Simulation summary

compound, symmetry, case, method, remark, result, measured
RbCd₄P₂Bi, R3̄m, -, PET-MAD-S 1.6 (machine-learned potential), -, frequency of the lowest Γ-point optical mode (negative values denote imaginary frequencies) 31.91 1/cm, -
CoInSn, Fddd, -, r²SCAN, -, cobalt electric field gradient (V_zz) 2.42 ×10²¹ V/m²; EFG asymmetry parameter η at the Co site 0.35; absolute value of the nuclear quadrupole coupling constant of cobalt 24.5 MHz; Co NQR frequency ν_NQR (highest line) 5.19 MHz; indium electric field gradient (V_zz) -16.8 ×10²¹ V/m²; EFG asymmetry parameter η at the In site 1, -
intermetallic NbRh₄Pt₄, I4/mmm, -, r²SCAN, -, interband ε_2 at 0.5 eV 134; interband ε_2 at 0.75 eV 79; interband ε_2 at 1 eV 63; interband ε_2 at 1.25 eV 47; interband ε_2 at 1.5 eV 41; interband ε_2 at 2 eV 32, -
In₂CrN₃ (indium chromium nitride), C2/m, -, PBEsol, -, average distance from the In site to its 6 nearest neighbors 2.271 Å, -
intermetallic Ti₂Ta₄Nb, P1̄, -, r²SCAN, -, C45 3.9 GPa; C46 -2.8 GPa; C56 -2.4 GPa, -
intermetallic Ti₂NiAu, P4mm, ε_biax = -1.2% in the (100) plane, HSEsol, -, computed bandgap energy 0.00 eV, -
SnAl₄GeTe₂, I4̄, -, MS2, doubtful: it includes the strain energy of another functional's geometry, enthalpy of formation -0.19 eV atom⁻¹, -
CaY3Ir, P21/m, -, r²SCAN, -, "ħω_p 1.92 eV; v_F,rms 2.30 ×10⁵ m/s; ρ·λ 34.3 ×10⁻¹⁶ Ω m²; minimum plasma energy ħω_p 1.48 eV; largest intraband plasma frequency 2.24 eV; ρλ product along the best axis 25.7 ×10⁻¹⁶ Ω m²", -
TiS₂ (titanium sulfide), P6₃/mmc, -, r²SCAN+rVV10, -, absolute value of the nuclear quadrupole coupling constant of sulfur 2.15 MHz; S NQR frequency ν_NQR (highest line) 1.08 MHz, -
LaYMgAl, P4mm, on the lattice of LaYAgAl, LDA, -, density of electronic states g(E) within roughly 0.2 eV on either side of the Fermi level 0.894 states/eV per atom, -
intermetallic Au₂Zn₂In, P4/mbm, -, r²SCAN, -, DOS(E_F) 0.28 per eV per atom, -
intermetallic La₂Ru₂Al, Immm, -, r²SCAN, -, Ru–Al nearest-neighbor distance 2.53 Å; La–Ru nearest-neighbor distance 3.06 Å, -
GaIn₅As₂P₂Sb₂, C2, -, MACE-MPA-0+D3(BJ) (machine-learned potential), -, "G_VRH 21.80 GPa; VRH Young's modulus 58.09 GPa; highest Γ-point phonon frequency of the simulation cell 320.0 1/cm; energy of mixing ΔE_mix (reference states: In₅GaP₄Sb₂ and In₅GaAs₄Sb₂, both in space group C222) -6.344 meV/atom; Poisson's ratio (Hill) 0.333; estimated Vickers hardness (empirical correlation) 3.291 GPa", -
intermetallic CaAgGa, P6̄m2, -, r²SCAN, -, luminous transmittance T_lum for a 10 nm thin film 37 %; bandwidth of hyperbolic dispersion 0.00 eV; interband ε_2 averaged over 800–2500 nm 16, -
ZnCdTeS, R3m, -, r²SCAN+rVV10, -, ρ 5.28 g/cm^3; energy relative to the most stable decomposition products 73 meV/atom; atomisation energy per atom 2.82 eV atom⁻¹, -
Ba₂AuScO₄ (barium gold scandium oxide), P4/mmm, (1 1 0) surface plane, r²SCAN, may be polar, surface energy 1.81 J/m², -
α-AlCe₃, -, -, rVV10, -, magnetic moment 0.50 μB per atom, -
TlNiPuS₃ (thallium nickel plutonium sulfide), Cmcm, -, r²SCAN, -, magnetic moment 0.50 μB per atom, -
ZrCuIn, F-43m, -, r²SCAN, -, magnetic moment 0.00 μB per atom, -
intermetallic CaLa₃Cu₂, Pmc2₁, -, r²SCAN, -, "resistivity × MFP, worst axis 31.1 ×10⁻¹⁶ Ω m²", -
orthorhombic perovskite ZrSrO₃, Pnma, -, r²SCAN, -, volume per atom 13.9 Å³ per atom, volume = 13.79 Å³/atom (diffraction)
Ba₂ZrPbO₆ (barium zirconium lead oxide), Fm3̄m, -, r²SCAN, without LO-TO splitting, highest phonon wavenumber at q = 0 (without LO–TO splitting) 750 1/cm, -
MgMoN₂ (magnesium molybdenum nitride), P6₃/mmc, ε_biax = +1.5% in the (101̄0) plane, PBEsol, -, volume per atom 9.8 Å³ per atom, "unstrained MgMoN2 (P63/mmc): volume = 9.68 Å³/atom (298 K, diffraction)"
Sc₂ZrInB (scandium zirconium indium boride), P4/mmm, -, r²SCAN, -, Sc 3d electron count per atom (filled states) 1.7; mean energy of the filled scandium 3d states measured from the Fermi level -1.38 eV; Zr 4d electron count per atom (filled states) 2.9; mean energy of the filled zirconium 4d states measured from the Fermi level -1.59 eV; In 5s electron count per atom (filled states) 1.2; mean energy of the filled indium 5s states measured from the Fermi level -5.37 eV, -
intermetallic SrCoGa₄, Pmma, -, r²SCAN, -, absolute value of the nuclear quadrupole coupling constant of cobalt 7.64 MHz; Co NQR frequency ν_NQR (highest line) 1.61 MHz, -
Ge4SeS3, P-1, "Ga on Ge's site, site 2i at 0.38 0.25 0.88", HSE06, further charges may be stable, (+/-) transition level above the valence band 0.56 eV; (+/-) transition level below the conduction band 1.09 eV, -
Mn₄Se₃O₁₂Te, Pm, -, r²SCAN+U, -, bulk modulus 86 GPa, -
2H-SnS2, P-3m1, -, G0W0 with spin-orbit coupling, -, computed bandgap energy 2.45 eV, band gap = 2.1 eV (n-type)
BiScTe₃ (bismuth scandium telluride), R3m, "N replacing Te (NTe), Wyckoff position 3a at (0, 0, 0.82), chemical potentials most favourable to the defect", r²SCAN+rVV10 with HSE06 band edges, -, ΔE_f(q = 0) with the Fermi energy at the VBM 1.72 eV; ΔE_f(q = -1) with the Fermi energy at the VBM 1.73 eV, -
KRhUS₃ (potassium rhodium uranium sulfide), Cmcm, -, r²SCAN, -, potassium electric field gradient (V_zz) 1.11 ×10²¹ V/m²; EFG asymmetry parameter η at the K site 0.47; absolute value of the nuclear quadrupole coupling constant of potassium 1.62 MHz; K NQR frequency ν_NQR (highest line) 0.837 MHz; rhodium electric field gradient (V_zz) -11.3 ×10²¹ V/m²; EFG asymmetry parameter η at the Rh site 0.68, -
Zn2(PO4)F, C2/c, -, r²SCAN, -, electron effective mass for density of states calculations 0.42 m0; conduction band effective density of states N_c at 300 K 6.8e+18 cm^-3; energy separation between the two lowest conduction bands 2.21 eV; m_h* 2.6 m0; hole density-of-states effective mass 3.9 m0; effective density of states in the valence band at 300 K 1.9e+20 cm^-3, -
YMoN₃ (yttrium molybdenum nitride), Ama2, absolute temperature 600 K, r²SCAN, -, phonon thermal conductivity along the a axis 4.4 W m⁻¹ K⁻¹; κ_L along b 2.3 W m⁻¹ K⁻¹; LTC along the c-axis 2.1 W m⁻¹ K⁻¹, -